Calculated properties

DFT-PBEsol gives delta-tungsten mononitride a resistivity–mean free path product in the basal plane of 5.407 10⁻¹⁶ Ω m² and a ρλ product along [001] of 4.811 10⁻¹⁶ Ω m².
DFT (r2SCAN) gives orthorhombic V3BN (space group No. 63) a magnetic moment of 0.03 μB/atom.
DFT (r2SCAN) gives monoclinic yttrium titanium molybdenum oxide Y2Ti3MoO12 (space group No. 4) an E_f of -3.28 eV/atom.
PBE+D3(BJ) predicts that an isolated sheet of monoclinic titanium tin selenide TiSnSe4 (space group No. 12) (1 layer) has a cleaving energy of 0.41 J m⁻².
hybrid DFT (HSE06) gives monoclinic barium lead tungsten oxide Ba2PbWO6 (space group No. 12) an average volume per atom of 16.1 Å^3/atom.
r2SCAN+rVV10 predicts that orthorhombic cesium hafnium oxide Cs2HfO3 (space group No. 63) has an average volume per atom of 25.1 Å^3/atom.
DFT-PBE gives CeHSe (space group P63/mmc) a shear modulus μ of 46 GPa and a tensile modulus of 112 GPa.
DFT (r2SCAN) gives monoclinic EuHF3 (space group No. 11) (remark: the magnetic order is undecided) a maximum on-site magnetic moment of 6.80 μB, a saturation magnetic polarisation J_s of 1.37 T and an energy gain of the FM state over the most stable alternative spin configuration of 0.0 meV per magnetic atom.
DFT-PBEsol predicts that orthorhombic Nb2Pd intermetallic (space group No. 69) has a density of 9.87 g/cm3 and an electronic density of states at the Fermi level N(E_F) of 0.67 per eV per atom.
r2SCAN+D3 gives orthorhombic bromine (space group No. 63) an E_f of -0.01 eV/atom.
DFT-PBEsol predicts that Ga2AlN3 (space group P3m1) (+2% biaxial strain in the (0001) plane) has a m_h* (harmonic average over directions) of 0.475 m0, a VRH shear modulus G of 107.5 GPa, a Hill Young's modulus E_H of 265.8 GPa, an elastic stiffness c11 of 336.9 GPa and an elastic stiffness c12 of 89.82 GPa.
DFT (r2SCAN) gives K3VO4 (space group P213) a density of 2.73 g/cm3, a decomposition energy ΔE_d (compound minus competing phases) of 17 meV/atom and an atomization energy per atom of 4.67 eV/atom.
DFT-PBEsol gives trigonal GaAlBAs3 (space group No. 156) (+1% biaxial strain in the (11-20) plane) an average volume per atom of 20.0 Å^3/atom.
DFT (r2SCAN) gives Th2SbO3 (space group I4/mmm) a magnetic moment of 0.00 μB/atom.
r2SCAN+rVV10 gives orthorhombic NaNbO2F2 (space group No. 36) (no spin) a density of 3.80 g/cm3 and an atomization energy per atom of 5.66 eV/atom.
r2SCAN+U gives Mn2TaO3F3 (space group P21) a density of 5.72 g/cm3.
DFT-PBEsol gives Rb4Br3Cl (space group Im-3m) a static ε_r of 8.9. Experiment gives RbCl0.25Br0.75 (alloy, Fm-3m) a static permittivity of 5.08 (single crystal, 298 K).
DFT (r2SCAN) predicts that Ba4S3 (space group Pm-3m) has a density of 4.08 g/cm3, a decomposition energy ΔE_d (compound minus competing phases) of 36 meV/atom, an atomization energy per atom of 4.48 eV/atom and an electronic density of states at the Fermi level N(E_F) of 0.36 per eV per atom.
DFT (r2SCAN) predicts that tetragonal gadolinium niobium molybdenum hydride GdNb2Mo2H5 (space group No. 139) has a magnetic moment of 0.73 μB/atom.
r2SCAN+rVV10 gives tetragonal cesium selenocyanate (space group No. 129) a frequency of the lowest-lying optic mode at the zone centre of 35 cm-1 and a highest zone-centre vibrational frequency including the LO shift of 2109 cm-1.
vdW-DF3-opt2 predicts that rhombohedral magnesium tellurite (space group No. 148) has an average volume per atom of 14.6 Å^3/atom.
r2SCAN+rVV10 predicts that monoclinic Bi2AuGeTe5 (space group No. 10) has an average volume per atom of 32.4 Å^3/atom.
the Bethe-Salpeter equation (on r2SCAN's bands) predicts that monoclinic strontium orthotitanate (space group No. 14) has an E_b^BSE (lowest singlet exciton) of 1.677 eV, an E(first bright exciton) − E(S_1) of 236 meV, an offset above S_1 of the lowest singlet exciton that is not optically dark of 12 meV and an exciton singlet–triplet splitting of 190.2 meV.
DFT (r2SCAN) gives rhombohedral lithium silver arsenide LiAg4As2 (space group No. 166) a magnetic moment of 0.00 μB/atom.
DFT (r2SCAN) gives cubic PaRuSn intermetallic (space group No. 216) an E_f of -0.39 eV/atom.
DFT (r2SCAN) predicts that orthorhombic terbium iron nitride Tb3Fe2N5 (space group No. 71) (remark: 4f moments left out) has a maximum on-site magnetic moment of 2.23 μB, a saturation magnetic polarisation J_s of 0.00 T and an energy gain of the FM state over the most stable alternative spin configuration of -179 meV per magnetic atom.
DFT (r2SCAN) predicts that monoclinic LiSiF5 (space group No. 15) has an ion-clamped dielectric constant of 1.91.
PBEsol+D3(BJ) predicts that cubic BaF2 (space group Fm-3m) (at 2.5 GPa) has an average volume per atom of 18.2 Å^3/atom. In experiments on BaF2 (Fm-3m) at ambient pressure, the volume is 19.86 Å³/atom (diffraction).
DFT-PBEsol gives wurtzite cadmium telluride (space group No. 186) (remark: doubtful) a static ε_r of 11.6. Experiment gives CdTe (zincblende, F-43m) a static permittivity of 10.2 (300 K).
r2SCAN+U, by a search for non-collinear orders gives rutile-type manganese(II) fluoride a total magnetization from a noncollinear calculation of 0.00 μB per formula unit.
DFT-PBE gives orthorhombic YPt2Ga intermetallic (space group No. 62) an E_f of -1.05 eV/atom.
r2SCAN, averaged at 300 K predicts that monoclinic silver mercury aluminum selenide Ag2HgAl2Se5 (space group No. 5) has a direction-averaged hole mass of 1.46 m0.